Crystal	Symmetry	System	Method	Theoretical band gap [eV]	experimental value
CaAgVO4 (calcium silver vanadium oxide)	#62	-	GW (G0W0@r²SCAN)	4.1	-
CoFeCl4 (cobalt iron chloride)	#112	-	r²SCAN+U+rVV10	2.6	-
Cd5S2SeTe2	#119	-	DFT-PBEsol	0.4	-
ScPS4	#2	ε_biax = -0.75% in the (001) plane	HSE06+D3(BJ)	2.8	-
Zn-Ga-Al compound Zn8GaAl6	#147	-	DFT-r2SCAN	0.0	-
C38H30Ge2O2Pt	#2	-	DFT-HSE06	2.3	-
SrCu2O2	I41/amd	-	B3LYP	3.7	band gap 3.3 eV (298 K)
chalcopyrite Ga2PAs	-	-	DFT-HSE06	2.1	Ga2PAs (alloy, F-43m): band gap 2.0 eV (300 K)